Simulation summary

r2SCAN+rVV10 run on C8H14O4 (P1) finished: cell volume per atom = 7.9 Å³/atom; vs experiment: volume 8.53 Å³/atom (296 K, diffraction)
r2SCAN with HSE06 band edges run on Sc2(SeO3)3 (P63/m), interstitial Li, in the growth that favours it most (remark: further charges may be stable) finished: midgap formation energy = 0.85 eV